In the lab, unstrained AlP (zincblende, F-43m) shows a smallest direct gap of 3.62 eV (298 K). We ran LDA on zinc-blende aluminum phosphide (+2% equibiaxial strain in (001), other strain components zero) and found that its computed direct gap Eg,dir is 2.643 eV.
When rhombohedral Al2YLaO6 (R32, no. 155) ((0001)-plane biaxial strain: -0.8%) is calculated with HSE06@PBE, the computed direct gap Eg,dir is 6.701 eV.
When cesium silver antimony chloride double perovskite (Fm-3m, no. 225) is calculated with HSE06@PBE, the computed direct gap Eg,dir is 3.325 eV.
When Na3As-type sodium phosphide ((0001)-plane biaxial strain: -1%) is calculated with HSE06@PBE, the computed direct gap Eg,dir is 1.191 eV.
Experimentally, WS2 (R3m) has a smallest direct gap of 2.06 eV (3R, 77 K, A exciton transition energy, exciton binding not added). We ran r2SCAN+rVV10 on 3R-tungsten disulfide (R3m, no. 160) and found that its computed direct gap Eg,dir is 2.060 eV.
We ran HSE on cubic AlB3N4 (P-43m, no. 215) and found that its computed direct gap Eg,dir is 4.940 eV.
When orthorhombic AlY2ScN4 (Cmmm, no. 65) (constrained to the ScIn2AlN4 lattice) is calculated with rev-vdW-DF2 (remark: doubtful: the gap is so narrow that the bands may be crossed or inverted), the computed direct gap Eg,dir is 0.069 eV.
Experimentally, RbI (Fm-3m) has a band gap of 6.24 eV (from Wannier series limit, n=1 and 2 lines, optical exciton series). We ran GGA-PBEsol on B1 rubidium iodide and found that its computed direct gap Eg,dir is 3.792 eV.
We ran WC on CuAu-ordered AlGaAs2 (P-4m2, no. 115) ((001)-plane biaxial strain: -2%) and found that its computed direct gap Eg,dir is 0.825 eV.
In experiments on unstrained SrTe (Fm-3m), the smallest direct gap is 3.6 eV (optical spectroscopy). When cubic strontium telluride (Fm-3m, no. 225) (constrained to the BaTe lattice) is calculated with PBEsol0, the computed direct gap Eg,dir is 3.618 eV.
In experiments on Mg0.25Zn0.75O (alloy, wurtzite, P63mc), the band gap is 3.8 eV (film, 300 K, optical absorption). When trigonal Zn3MgO4 (P3m1, no. 156) is calculated with r²SCAN, the computed direct gap Eg,dir is 1.512 eV.
We ran GGA-PBEsol on NaInSe2 (R-3m) and found that its computed direct gap Eg,dir is 1.210 eV.
We ran HSE on trigonal Zn2MgS3 (P3m1, no. 156) and found that its computed direct gap Eg,dir is 3.601 eV.
Experimentally, unstrained GaP (zincblende, F-43m) has a smallest direct gap of 2.8 eV (0 K). We ran PBEsol0 on cubic gallium phosphide (+1.5% equibiaxial strain in (001), other strain components zero) and found that its computed direct gap Eg,dir is 3.150 eV.
We ran PBE0@PBE on SrSi6N8 (Imm2) and found that its computed direct gap Eg,dir is 5.570 eV.
Measurements on AlAs (F-43m) find a smallest direct gap of 2.95 eV (cubic). When zinc-blende aluminum arsenide is calculated with PBEsol+D3(BJ)+SOC, the computed direct gap Eg,dir is 1.826 eV.